DFT results

[DFT (r2SCAN)] monoclinic Cs3ScO3 in C2/m, No. 12: atomic volume = 25.0 Å3/atom
[r²SCAN+rVV10] KRu2P2 in I4/mmm: atomic volume = 19.7 Å3/atom
[DFT (r2SCAN)] orthorhombic potassium rhodanide: atomic volume = 21.0 Å3/atom [expt.: volume = 20.93 Å³/atom (diffraction)]
[DFT (r2SCAN)] Ni5Ga6 in P-3m1: atomic volume = 12.7 Å3/atom